Calculated properties

## HfTiZr2O2 (P1, #1), under an applied pressure of 4.5 GPa
PBEsol+DMFT results
calculated energy gap: 0.00 eV

## Li2CaZrS4 (P2/m, #10)
DFT-r2SCAN results
Zr 4d orbital occupancy per atom: 2.6
S 3p orbital occupancy per atom: 5.0
barycentre of the filled part of the S 3p band referenced to the valence band edge Ev: -1.95 eV

## TiFeCoIn (F-43m)
DFT (LDA) results
softest optical mode frequency at q = 0 (negative if unstable): 234.8 cm^-1

## Y10Ge3Sb3 (P-62m, #189)
DFT-r2SCAN results
plasma frequency: 2.17 eV
√⟨v_F²⟩: 2.80 ×10⁵ m/s
product of resistivity and mean free path: 31.0 ×10⁻¹⁶ Ω m²
minimum plasma energy ħω_p: 2.08 eV
plasma frequency along the direction where it is highest: 2.34 eV
ρ0λ along the best axis: 27.8 ×10⁻¹⁶ Ω m²

## Fe2Ni5Pt2 (C2/m, #12)
r2SCAN with spin–orbit coupling results
MAE/V: 1.77 MJ/m³
magnetocrystalline anisotropy energy: 0.17 meV per magnetic atom
anisotropy field: 4.0 T
magnetic hardness parameter √(K/(μ₀M_s²)): 1.33
theoretical limit of the magnetic energy product (BH)_max: 251 kJ/m³
spin-only magnetisation: 1.12 T

## Co2AuCu2In (P3m1, #156), under an applied pressure of 16 GPa
DFT-PBEsol results
atomic volume: 12.3 Å³ per atom

## Sr5Ag2In (I4/mcm, #140)
DFT-r2SCAN results
Vzz at the Ag nucleus: -5.34 ×10²¹ V/m²
η of the EFG at Ag: 0.68

## BaGeN (C2/m, #12)
DFT-r2SCAN results
Ba 5d projected DOS at the Fermi level (states/eV per Ba atom): 0.11
Ge 4s projected DOS at the Fermi level (states/eV per Ge atom): 0.008
Ge 4p projected DOS at the Fermi level (states/eV per Ge atom): 0.12
N 2p projected DOS at the Fermi level (states/eV per N atom): 0.12

## GaAl3PN2As (Pm, #6)
DFT (LDA) results
excess enthalpy over a mechanical mixture of Pm GaAl3N3As and Pm GaAl3P3As: 5.543 meV/atom

## K3Cd2Cl7 (I4/mmm, #139)
r2SCAN+rVV10 results
in-plane electron effective mass m*ab: 0.36 m_0
electron effective mass along c: 1.9 m_0

## CaCo2Ge2 (I4/mmm, #139)
DFT-r2SCAN results
maximum local magnetic moment: 1.28 Bohr magnetons
saturation magnetization: 0.00 T
Fermi-level spin polarization magnitude: 0.00 %
E(lowest non-FM order) − E(FM): -9 meV per magnetic atom

## BaSnO3 (C2/c), (10-1) surface
band alignment (HSE06, as a correction to r2SCAN) results
remark: about 1.1 eV more on a face of like energy
conduction-band discontinuity ΔEC with respect to GaN (HSE06 hybrid functional): -0.46 eV

## Sc3Ni6Zn2 (Im-3m, #229)
DFT-r2SCAN results
reflectivity at 450 nm: 64 %
reflectivity at 550 nm: 60 %
reflectivity at 633 nm: 69 %
reflectivity at 650 nm: 67 %

## Hg2Zn5Te7 (I-4m2, #119)
DFT-HSE06 results
electron band mass: 0.09 m_0

## YPt (Cmcm, #63)
DFT-r2SCAN results
remark: metallic, and in good metals electrons carry most of the heat
Wiedemann–Franz electronic thermal conductivity at 300 K: 45 W/mK
bulk/shear modulus ratio: 3.21
compressional wave velocity: 3.82 km/s
shear sound velocity: 1.79 km/s
average elastic wave velocity vm: 2.02 km/s
T_Debye: 214 K
minimal lattice thermal conductivity (k_min): 0.52 W/mK

## Sc3MgO (Cmmm, #65)
DFT-r2SCAN results
shear modulus: 56.5 GPa
Young's modulus: 139 GPa
Poisson ratio (ν): 0.23
density: 3.19 g/cm3
bulk modulus: 84.0 GPa
elastic anisotropy index Aᵁ: 0.61

## CuAgZnAl (P4mm, #99)
DFT-r2SCAN results
average QTAIM charge of Cu: -0.90 e
average QTAIM charge of Ag: -0.60 e
average QTAIM charge of Zn: 0.22 e
average QTAIM charge of Al: 1.29 e

## MgCu2SiS4 (Pmn21), -3.6% biaxial strain in the (010) plane
DFT-r2SCAN results
εs: 8.0

## W3Pd (Pm-3n, #223)
DFT-r2SCAN results
Poisson's ratio (Hill): 0.351
longitudinal wave speed cL in a polycrystal: 4.949 km/s
isotropic aggregate VS: 2.369 km/s
θD from the mean sound velocity: 317.1 K

## Rh6Ga5Al (Immm, #71)
DFT-r2SCAN results
ΔHf: -0.80 eV per atom

## Ta2AuAl (I4/mmm, #139), (101) slab, a half-occupied layer of Ta termination above Au
DFT-r2SCAN results
E_vac − EF: 4.17 eV

## La2CdGeO6 (R-3)
DFT-r2SCAN results
dNN(Ge–O): 1.90 Å
dNN(Cd–O): 2.26 Å
dNN(La–O): 2.38 Å

## o-terbium manganite
revPBE results
remark: 4f moments left out
spin magnetic moment of Mn: 3.07 Bohr magnetons
experimental value: ordered moment 3.95 μB (for Mn, the largest moment in an elliptical cycloid, at 12 K, by neutron diffraction, on a powder)

## La2ScIn (P4/mmm, #123)
DFT-r2SCAN results
density of states at the Fermi energy: 0.93 per eV per atom

## C15H15NO3S (P-1, #2)
r2SCAN+rVV10 results
N 2p orbital occupancy per atom: 3.9
barycentre of the filled part of the N 2p band referenced to the valence band edge Ev: -5.40 eV
S 3p orbital occupancy per atom: 1.5
barycentre of the filled part of the S 3p band referenced to the valence band edge Ev: -7.32 eV

## lithium molybdate(IV) (C2/m, #12)
r2SCAN+U results
electron band mass: 1.60 m_0

## CaLa2BiN (P4/mmm, #123)
r2SCAN+rVV10 results
elastic constant C11: 139 GPa
elastic constant C12: 38.7 GPa
elastic constant C13: 43.0 GPa
elastic constant C33: 113 GPa
elastic constant C44: 44.8 GPa
elastic constant C66: 25.6 GPa

## RbAu3Se2 (P-3m1, #164)
r2SCAN+rVV10 results
elastic constant C11: 33.6 GPa
elastic constant C12: 17.8 GPa
elastic constant C13: 16.8 GPa
elastic constant C33: 23.3 GPa
elastic constant C44: 15.4 GPa
elastic constant C14: -5.4 GPa

## Y2In5Ga (Pbam, #55)
DFT-r2SCAN results
remark: metallic, and in good metals electrons carry most of the heat
bulk/shear modulus ratio: 2.08
compressional wave velocity: 3.77 km/s
shear sound velocity: 2.04 km/s
average elastic wave velocity vm: 2.27 km/s
T_Debye: 236 K
minimal lattice thermal conductivity (k_min): 0.53 W/mK

## V2FeNi6 (C2/m, #12)
DFT-r2SCAN results
worst-axis resistivity scaling figure of merit ρ0 × λ: 19.1 ×10⁻¹⁶ Ω m²
spin polarization of the current: 14 %

## Ba2UCmO6 (Fm-3m, #225)
r2SCAN+U results
occupation number n_6d per Cm atom: 1.3
centroid of the occupied Cm 6d PDOS (VBM set to zero): -3.72 eV
occupation number n_5f per Cm atom: 7.1
centroid of the occupied Cm 5f PDOS (VBM set to zero): -1.00 eV
O 2p orbital occupancy per atom: 4.8
barycentre of the filled part of the O 2p band referenced to the valence band edge Ev: -3.12 eV

## Cu2InMnSe4 (I-42m, #121), point defect Zn_In, 1 out of 4
DFT-PBEsol results
unit-cell parameter a: 5.626 Å
cell length c: 11.14 Å
average of the 4 shortest interatomic distances from the doping site: 2.450 Å
ΔV/V (per-atom volumes): -1.926 %